Ti5CrGa2 (P-4m2) | r²SCAN | ΔE_hull: 63 meV per atom | E_coh per atom: 4.36 eV atom⁻¹ | N(EF): 0.89 per eV per atom | unrenormalized Sommerfeld coefficient γ0: 16.80 mJ/(mol K²) | ρ: 5.64 g cm⁻³
Mg7Ag2 (P-3m1) | r²SCAN, harmonic | upper-to-lower edge frequency ratio of the lowest phonon band gap (r2SCAN, 1 if no gap): 1 | r2SCAN ZPE: 31.2 meV per atom | vibrational contribution to the entropy at 298 K using the r²SCAN functional: 315.0 J/(mol K)
La4PdSn3 (Pmm2) | r²SCAN | ΔE_hull: 91 meV per atom | E_coh per atom: 4.55 eV atom⁻¹ | N(EF): 0.62 per eV per atom | unrenormalized Sommerfeld coefficient γ0: 11.76 mJ/(mol K²) | ρ: 6.84 g cm⁻³ | energy of formation including the spin-orbit interaction: -0.857 eV atom⁻¹
Ag6AlSb (P4/mmm) | r²SCAN | ΔE_hull: 84 meV per atom | E_coh per atom: 2.90 eV atom⁻¹ | N(EF): 0.26 per eV per atom | unrenormalized Sommerfeld coefficient γ0: 4.96 mJ/(mol K²) | ρ: 9.17 g cm⁻³ | energy of formation including the spin-orbit interaction: 0.017 eV atom⁻¹
HfScMn4Al8 (P4/mmm) | PBEsol+DMFT | γ: 105.92 mJ/(mol K²)
AgIn2 with 4/8 substitution of Ag atoms by Fe | r²SCAN (remark: it fails the test of stability) | volume change relative to the constituent elements: -7.04 % | formation enthalpy ΔHf: 0.0474 eV/atom | decomposition energy (compound minus competing phases): 0.0691 eV/atom
YNbPt6 (P4/mmm) | r²SCAN | ΔE_hull: 0.0 meV per atom | E_coh per atom: 6.47 eV atom⁻¹ | N(EF): 0.17 per eV per atom | unrenormalized Sommerfeld coefficient γ0: 3.12 mJ/(mol K²) | ρ: 17.08 g cm⁻³ | energy of formation including the spin-orbit interaction: -0.860 eV atom⁻¹
Ir3Zn7 (C2/m) | r²SCAN | ΔE_hull: 50 meV per atom | E_coh per atom: 3.42 eV atom⁻¹ | N(EF): 0.26 per eV per atom | unrenormalized Sommerfeld coefficient γ0: 6.1 mJ/(mol K²) | ρ: 12.6 g cm⁻³ | energy of formation including the spin-orbit interaction: -0.237 eV atom⁻¹
alpha″-Fe8N | r²SCAN | Cv (T = 50 K): 25.2 J/(mol K) | Cv (T = 100 K): 96.3 J/(mol K) | Cv (T = 200 K): 168.3 J/(mol K) | Cv (T = 298 K): 194.4 J/(mol K) | Cv (T = 600 K): 216.0 J/(mol K) | Cv (T = 1000 K): 221.4 J/(mol K)
Pt3Ge2 (Pnma) | r²SCAN | S_vib(50 K): 30.5 J/(mol K) | S_vib(100 K): 82.0 J/(mol K) | S_vib(200 K): 155.5 J/(mol K) | S_vib(298 K): 202.5 J/(mol K) | S_vib(600 K): 288.0 J/(mol K) | S_vib(1000 K): 351.0 J/(mol K)
Sc2FeRh5 (Pbam) | r²SCAN | ΔE_hull: 22 meV per atom | E_coh per atom: 5.62 eV atom⁻¹ | N(EF): 0.72 per eV per atom | unrenormalized Sommerfeld coefficient γ0: 13.60 mJ/(mol K²) | ρ: 9.27 g cm⁻³
Mg2NiPd9 (P4/mmm) | r²SCAN | ΔE_hull: 31 meV per atom | E_coh per atom: 4.05 eV atom⁻¹ | N(EF): 0.97 per eV per atom | unrenormalized Sommerfeld coefficient γ0: 27.4 mJ/(mol K²) | ρ: 9.97 g cm⁻³
Y2RhPt (Fm-3m) | r²SCAN | ΔE_hull: 43 meV per atom | E_coh per atom: 5.91 eV atom⁻¹ | N(EF): 0.43 per eV per atom | unrenormalized Sommerfeld coefficient γ0: 4.08 mJ/(mol K²) | ρ: 9.63 g cm⁻³ | energy of formation including the spin-orbit interaction: -1.051 eV atom⁻¹
Na2Li3FeO4 (Pnnm) | r²SCAN+U | S_vib(50 K): 8 J/(mol K) | S_vib(100 K): 39 J/(mol K) | S_vib(200 K): 117 J/(mol K) | S_vib(298 K): 186 J/(mol K) | S_vib(600 K): 337 J/(mol K) | S_vib(1000 K): 458 J/(mol K)
TiZn5 (Immm) | r²SCAN | ΔE_hull: 61 meV per atom | E_coh per atom: 2.11 eV atom⁻¹ | N(EF): 0.46 per eV per atom | unrenormalized Sommerfeld coefficient γ0: 6.54 mJ/(mol K²) | ρ: 6.98 g cm⁻³
MgCoSb6 (P-1) | PET-MAD, harmonic, at constant volume, on a structure that the potential relaxed and DFT didn't | constant-volume heat capacity CV at 298 K (MLIP, harmonic approximation): 191.2 J/(mol K)
LaNiCuAs2 (I-4m2) | r²SCAN | ΔE_hull: 56 meV per atom | E_coh per atom: 4.45 eV atom⁻¹ | N(EF): 0.50 per eV per atom | unrenormalized Sommerfeld coefficient γ0: 5.90 mJ/(mol K²) | ρ: 7.55 g cm⁻³
AuV2S4 (Imm2) | r²SCAN | S_vib(50 K): 18.9 J/(mol K) | S_vib(100 K): 51.8 J/(mol K) | S_vib(200 K): 121.1 J/(mol K) | S_vib(298 K): 176.4 J/(mol K) | S_vib(600 K): 288.4 J/(mol K) | S_vib(1000 K): 375.9 J/(mol K)
ordered Sr0.75Ca0.25O (Pm-3m) | r²SCAN, harmonic | upper-to-lower edge frequency ratio of the lowest phonon band gap (r2SCAN, 1 if no gap): 1 | r2SCAN ZPE: 43.0 meV per atom | vibrational contribution to the entropy at 298 K using the r²SCAN functional: 53.4 J/(mol K)
ordered CdTe0.75S0.25 (Pmm2) | r²SCAN+rVV10 | Cv (T = 50 K): 24.2 J/(mol K) | Cv (T = 100 K): 38.4 J/(mol K) | Cv (T = 200 K): 46.2 J/(mol K) | Cv (T = 298 K): 48.2 J/(mol K) | Cv (T = 600 K): 49.4 J/(mol K) | Cv (T = 1000 K): 49.8 J/(mol K)
Ni2IrCu (P4/mmm) | r²SCAN | ΔE_hull: 61 meV per atom | E_coh per atom: 5.03 eV atom⁻¹ | N(EF): 0.82 per eV per atom | unrenormalized Sommerfeld coefficient γ0: 7.68 mJ/(mol K²) | ρ: 13.12 g cm⁻³ | energy of formation including the spin-orbit interaction: 0.041 eV atom⁻¹
Ca2MgZn16 (R3m) | r²SCAN | ΔE_hull: 18 meV per atom | E_coh per atom: 1.76 eV atom⁻¹ | N(EF): 0.32 per eV per atom | unrenormalized Sommerfeld coefficient γ0: 14.2 mJ/(mol K²) | ρ: 6.24 g cm⁻³
Sr5Ca2Sn3N2 (Cmmm) | r²SCAN | ΔE_hull: 14 meV per atom | E_coh per atom: 3.55 eV atom⁻¹ | N(EF): 0.18 per eV per atom | unrenormalized Sommerfeld coefficient γ0: 5.0 mJ/(mol K²) | ρ: 4.51 g cm⁻³ | energy of formation including the spin-orbit interaction: -0.839 eV atom⁻¹
CrSn2 (I4/mcm) | PBEsol+DMFT | γ: 14.568 mJ/(mol K²)
NaHg6F12 (R-3) | r²SCAN | ΔE_hull: 37 meV per atom | E_coh per atom: 2.45 eV atom⁻¹ | N(EF): 0.08 per eV per atom | unrenormalized Sommerfeld coefficient γ0: 3.4 mJ/(mol K²) | ρ: 8.22 g cm⁻³ | energy of formation including the spin-orbit interaction: -1.670 eV atom⁻¹
Co3Ni5 (P4/mmm), on the lattice of Co3Cu5 | PBEsol+DMFT | γ: 226.56 mJ/(mol K²)
CoRh2Pt6 (Fmmm) | r²SCAN | ΔE_hull: 0.0 meV per atom | E_coh per atom: 5.60 eV atom⁻¹ | N(EF): 0.96 per eV per atom | unrenormalized Sommerfeld coefficient γ0: 20.43 mJ/(mol K²) | ρ: 18.13 g cm⁻³ | energy of formation including the spin-orbit interaction: -0.073 eV atom⁻¹
aluminum niobate (AlNbO4) (C2/m) | r²SCAN | Cv (T = 50 K): 8.4 J/(mol K) | Cv (T = 100 K): 33.0 J/(mol K) | Cv (T = 200 K): 78.6 J/(mol K) | Cv (T = 298 K): 105.0 J/(mol K) | Cv (T = 600 K): 134.4 J/(mol K) | Cv (T = 1000 K): 144.0 J/(mol K)
SrLaPd2In4 (Amm2) | r²SCAN | ΔE_hull: 10 meV per atom | E_coh per atom: 3.67 eV atom⁻¹ | N(EF): 0.50 per eV per atom | unrenormalized Sommerfeld coefficient γ0: 9.52 mJ/(mol K²) | ρ: 7.71 g cm⁻³
CuTlSe2 (P-4m2) | PET-OMAD-S (machine-learned potential) | lowest zone-centre optic mode frequency (negative when imaginary): 47.21 cm-1 | linear CTE α_avg (300 K): 7.868 ppm/K | Grüneisen parameter at 300 K: 0.825 | isobaric heat capacity at 300 K: 96.88 J/(mol K) | entropy at 298.15 K: 170.76 J/(mol K) [measured: CuTlSe2 (I-42d): standard entropy = 180 J/(mol K) (at 298 K, by electromotive force measurements)]
Sc5Ni4Pd (P4/mmm) | r²SCAN | ΔE_hull: 2 meV per atom | E_coh per atom: 4.84 eV atom⁻¹ | N(EF): 0.64 per eV per atom | unrenormalized Sommerfeld coefficient γ0: 15.1 mJ/(mol K²) | ρ: 5.86 g cm⁻³
Nb2W (C2/m) | PBEsol+DMFT | γ: 7.359 mJ/(mol K²)